- CaLaCu2 (space group P6_3/mmc, No. 194): r²SCAN plasma frequency 3.56 eV, RMS Fermi velocity 3.65 ×10⁵ m/s, ρ_0λ product 15.3 ×10⁻¹⁶ Ω m², lowest Drude plasma frequency 3.38 eV, largest principal plasma frequency 3.90 eV, resistivity scaling figure of merit ρλ for the best axis 14.2 ×10⁻¹⁶ Ω m²
- Mo2FeB2 (space group P4/mbm, No. 127), j: 0.5, double counting: fixed, bands: pbesol, kelvin: 600: PBEsol+DMFT at 600 K with J = 0.5 eV and a fixed double counting magnetic-ion contribution to the states at the poorer edge of the DMFT gap (0 if there is no gap or a wide band sets it) 0.00 %
- CuP2 (space group P2_1/c, No. 14), based on the r2SCAN crystal structure: HISS theoretical E_g 1.9 eV; vs observed: band gap 1.55 eV (optical absorption edge at room temperature)
- Na2U2ZrS6 (space group C2/m): r²SCAN nearest-neighbour Zr–S distance 2.60 Å, nearest-neighbour U–S distance 2.77 Å, nearest-neighbour Na–S distance 2.88 Å
- KBC4N4 (space group I4_1/a, No. 88): HSE06 theoretical minimum direct band gap 7.89 eV, theoretical energy gap including spin-orbit interaction 7.85 eV
- CuInSiSe4 (space group I-4), at 600 K: r2SCAN+rVV10 phonon thermal conductivity 2.2 W/(m K), lattice thermal conductivity without isotope scattering 2.3 W/(m K), lattice thermal conductivity at a crystallite size of 100 nm 1.4 W/(m K), thermal diffusivity of the lattice 1.4 mm²/s, constant-volume volumetric heat capacity ρc_v 1.65 MJ/(m³ K), heat-capacity-weighted anharmonic linewidth-to-frequency ratio in percent 4.3
- GaAl2As3 (space group P3m1, No. 156): GGA-PBEsol shear modulus (VRH average) 39.05 GPa, aggregate Young's modulus Y (VRH) 99.18 GPa, single-crystal elastic constant C11 129.4 GPa, single-crystal elastic constant C12 49.57 GPa, single-crystal elastic constant C13 34.83 GPa
- SrCa2BiN (space group P4/mmm), O on N's site: r2SCAN+rVV10 with HSE06 band edges (+/0) CTL above the VBM 0.82 eV, (+/0) CTL below the CBM 0.01 eV
- Rb2Na(CO3)2 (space group R-3m, No. 166): r²SCAN saturation magnetization 0.072 T, spin polarization at the Fermi level -100 %
- RaLaAgTe3 (space group Cmcm, No. 63): r2SCAN+rVV10 formation energy per atom -1.5 eV per atom
- CsK3AuCl3 (space group Pm-3m), +3% biaxial strain in the (111) plane: GGA-PBEsol minimum optical phonon frequency ω_min at the Γ point (imaginary modes negative) 20.04 1/cm, average high-frequency dielectric constant 2.710, mean long-wavelength refractive index 1.646, birefringence Δn (n_e − n_o) -0.005
- MnPd6Ga2 (space group C2/m, No. 12): r²SCAN g(E_F) 0.45 per eV per atom
- MnTeS2 (space group P2/m, No. 10): r2SCAN+rVV10 S 3p orbital occupancy per atom 4.6, sulfur 3p band centre (filled states only, Fermi level at zero) -3.63 eV
- cubic BN, S-for-N substitution paired with a vacant B site: HSE06 (remark: S_N–v_B(0) has rearranged away from the named sites) net spin moment at charge 0 0 μB
- Ba7CaO8 (space group P-6m2, No. 187): GGA-PBEsol average high-frequency dielectric constant 4.642, mean long-wavelength refractive index 2.155, birefringence Δn (n_e − n_o) 0.052
- ZrPbPtS6 (space group P3m1, No. 156): LDA (remark: doubtful: the gap is so narrow that the bands may be inverted) effective mass of electrons 0.52 m_e
- AgMg3(CO3)4 (space group C2, No. 5), T/K = 600: r²SCAN lattice thermal conductivity along the a axis 2.2 W/(m K), lattice thermal conductivity along the b axis 1.9 W/(m K), lattice thermal conductivity along the c axis 2.5 W/(m K)
- CsAuBr2I (space group I4/mmm, No. 139): r²SCAN volumetric mass density 5.380 g/cm3, ⟨d_NN⟩ 2.822 Å, lattice parameter along the a axis 7.951 Å, lattice parameter c 12.04 Å, average of the 6 shortest interatomic distances from the Au site 2.878 Å; vs observed: a = 7.849, c = 11.407 Å (tetragonal distorted perovskite, powder X-ray diffraction)
- FePd4Au5 (space group C2/m, No. 12): r2SCAN+SOC magnetocrystalline anisotropy K 0.47 MJ/m³, MCA energy 0.47 meV per magnetic atom, hardness parameter κ 2.64, theoretical maximum energy product 17 kJ/m³, μ₀M_spin 0.29 T
- La3ZnAlS7 (space group P6_3, No. 173), Al antisite on the Zn site: r2SCAN with HSE06 band edges zero-phonon line (ZPL) for hole capture at q = 0 2.24 eV, d_FC (hole capture, initial charge state 0) 0.74 eV, mean energy of the phonons coupled to hole capture by a centre of charge 0 31 meV, classical barrier for nonradiative hole capture in charge state 0 0.75 eV, emission peak energy for radiative hole capture in charge state 0 1.50 eV, 300 K emission peak width (FWHM) for capture of a VBM hole by the 0 charge state 0.49 eV
- C6H12N2O8S2 (space group P-1, No. 2): r2SCAN+rVV10 nearest-neighbour H–O distance 1.00 Å, nearest-neighbour H–N distance 1.03 Å, nearest-neighbour C–H distance 1.08 Å, NN C–C separation 1.38 Å, nearest-neighbour O–S distance 1.45 Å
- Ta2Co2AlBi (space group I-42d, No. 122): r²SCAN atomic volume 17 Å3/atom
- Cs3CoCl7 (space group P2_1/c, No. 14): r2SCAN+U+rVV10 μ_Co 1.55 μB
- Sr2FeUO6 (space group P2_1/c, No. 14): r2SCAN+U Pugh's ratio B/G 2.57, longitudinal speed of sound 5.20 km/s, transverse sound velocity 2.63 km/s, average sound velocity 2.95 km/s, Debye temperature θ_D 364 K, glass limit of κ_lat 1.0 W/(m K)
- KV(SO4)2 (space group R-3, No. 148), T/K = 600: r2SCAN+U phonon thermal conductivity 1.4 W/(m K), lattice thermal conductivity without isotope scattering 1.4 W/(m K), lattice thermal conductivity at a crystallite size of 100 nm 1.3 W/(m K), thermal diffusivity of the lattice 0.52 mm²/s, constant-volume volumetric heat capacity ρc_v 2.70 MJ/(m³ K), heat-capacity-weighted anharmonic linewidth-to-frequency ratio in percent 6.6
- Mg2MnGa3 (space group Cmcm): r²SCAN modulus of rigidity (G) 42 GPa, elastic modulus (E) 103 GPa
- InGeSe3 (space group P-31m, No. 162): r2SCAN+rVV10 atomic volume 26 Å3/atom
- Cs3La3US8 (space group R-3m, No. 166): r2SCAN+rVV10 absolute value of the nuclear quadrupole coupling constant of lanthanum 43.3 MHz, highest ν_NQR(La) 9.26 MHz
- Ca2MgNi2 (space group Immm): r²SCAN g(E_F) 0.48 per eV per atom
- Zr3Al2 (space group P4_2/mnm, No. 136): r²SCAN a-axis resistivity at 300 K 180 μΩ cm, c-axis resistivity at 300 K 69 μΩ cm; vs observed: resistivity 85 μΩ cm (293 K)
- (201) Ag3VSe2S2 surface (space group Cmm2, No. 35), terminated by 2 S over V, from the bulk band edges: r2SCAN+rVV10 surface ionization potential 5.9 eV
- Mn3Sn2Se2 (space group R-3m, No. 166): HSE06 theoretical E_g 0.0 eV